zinc-blende GaSb [F-43m], at 2 GPa / PET-MAD-S 1.6 (machine-learned potential) / atomic volume 27.9 Å3/atom
tetragonal GeO2 [I41/amd, tetragonal] / PBE+D3(BJ) / atomic volume 10.8 Å3/atom [experiment: GeO2 (P42/mnm): volume = 9.20 Å³/atom (diffraction)]
rhombohedral Ca-Ag-Al compound Ca2Ag3Al14 [R3m, rhombohedral] / DFT (r2SCAN) / atomic volume 18.2 Å3/atom
orthorhombic Na3SbS4 [Cmc21, orthorhombic] / DFT (PBE) / atomic volume 24.1 Å3/atom [experiment: Na3SbS4 (P-421c): volume = 23.39 Å³/atom (diffraction)]
LiMg [P-6m2] / PET-OMAD-S (machine-learned potential) / atomic volume 20.9 Å3/atom
CoNiBe2 [P4/mmm] / DFT (r2SCAN) / atomic volume 8.6 Å3/atom
orthorhombic calcium lanthanum scandium oxide (CaLaScO4) [Cmc21, orthorhombic] / DFT (PBE) / atomic volume 14.4 Å3/atom
monoclinic strontium hafnium tantalum sulfide (SrHf2TaS6) [C2/m, monoclinic] / DFT (r2SCAN) / atomic volume 23.6 Å3/atom
cubic ordered Al0.25In0.75P [P-43m, cubic] / DFT (PBE) / atomic volume 25.0 Å3/atom
orthorhombic strontium tin fluoride (Sr2SnF6) [Cmcm, orthorhombic] / r2SCAN+rVV10 / atomic volume 17.0 Å3/atom
monoclinic MgS2O7 [C2, monoclinic] / DFT (PBE) / atomic volume 12.6 Å3/atom
rhombohedral thallium zinc chloride (Tl4ZnCl6) [R-3c, rhombohedral] / r2SCAN+rVV10 / atomic volume 28.1 Å3/atom
tetragonal ordered Sc0.5Al0.5N [P4/mmm, tetragonal], -1% uniaxial strain parallel to [110] / DFT (PBE) / atomic volume 10.2 Å3/atom
tetragonal ordered Si0.5Ge0.25Sn0.25 [P-4m2, tetragonal], +1% (001) biaxial strain / DFT (PBEsol) / atomic volume 24.3 Å3/atom
YFe3 [R-3m] / DFT (r2SCAN) / atomic volume 15.8 Å3/atom
orthorhombic calcium nickel manganese oxide (CaNiMn2O5) [Pbcm, orthorhombic] / r2SCAN+U / atomic volume 10.6 Å3/atom
tetragonal Ni-Ru-Al compound NiRuAl2 [P4/mmm, tetragonal] / DFT (PBE) / atomic volume 12.9 Å3/atom
TlAlTe2 [I4/mcm] / DFT (r2SCAN) / atomic volume 32.0 Å3/atom
alpha-Sn, +1.2% (111) biaxial strain / r2SCAN+rVV10 / atomic volume 35.5 Å3/atom [experiment: unstrained Sn (Fd-3m): volume = 34.19 Å³/atom (diffraction)]
rhombohedral barium gold nitride (Ba2AuN) [R-3m, rhombohedral] / r2SCAN+rVV10 / atomic volume 27.5 Å3/atom
cubic lithium cobalt chromium oxide (LiCoCr4O8) [F-43m, cubic] / r2SCAN+U / atomic volume 10.1 Å3/atom
rhombohedral barium mercury oxide (BaHgO2) [R-3m, rhombohedral] / r2SCANh / atomic volume 23.7 Å3/atom [experiment: BaHgO2 (P6322): volume = 20.59 Å³/atom (diffraction)]
trigonal zinc titanium nitride (ZnTiN2) [P3m1, trigonal] / hybrid DFT (HSE06) / atomic volume 10.5 Å3/atom
RbCl5 [Fmm2] / DFT (r2SCAN) / atomic volume 32.4 Å3/atom